{"formula": "ZnSrSi", "sg": "P63/mmc", "xc": "r2SCAN", "states at the Fermi level [per eV per atom]": 0.26}
{"formula": "CaBaGe", "sg": "P4/nmm", "case": "T/K = 600", "xc": "r2SCAN", "frequency below which heat is carried (50%) [cm-1]": 56, "frequency below which heat is carried (90%) [cm-1]": 180}
{"formula": "Cr5Si3", "sg": "I4/mcm", "case": "neutral Si vacancy, site 4a at 0 0 0.25, Si-rich", "xc": "r2SCAN", "unrelaxed formation energy [eV]": 1.20, "change of net moment [μB]": 0.0}
{"formula": "La3GeI3", "sg": "I4132", "xc": "r2SCAN+rVV10", "volume [Å³/atom]": 36.1, "lab value": "volume = 35.75 Å³/atom (diffraction)"}
{"formula": "HgMgLi2F6", "sg": "R3", "case": "+3% strain applied along the [0001] axis", "xc": "r2SCAN", "remark": "without LO-TO splitting", "highest zone-center phonon frequency [cm-1]": 448}
{"formula": "In2O3-GeO2-Ga2O3 glass (41.4 mol% In2O3 and 14.8 mol% Ga2O3, balance GeO2)", "xc": "r2SCAN+rVV10", "remark": "a learned potential made the glass", "Cahill-Pohl minimum thermal conductivity at 300 K [W/(m K)]": 0.91, "Cahill-Pohl minimum thermal conductivity at high temperature [W/(m K)]": 1.0, "longitudinal speed of sound [km/s]": 4.98, "transverse speed of sound [km/s]": 2.52}
{"formula": "K3PuP2O8", "sg": "P21/m", "xc": "r2SCAN+U", "volume [Å³/atom]": 14.4}
{"formula": "GaCd2NaTe4", "sg": "I-42m", "xc": "r2SCAN+rVV10", "formation energy [eV/atom]": -0.58}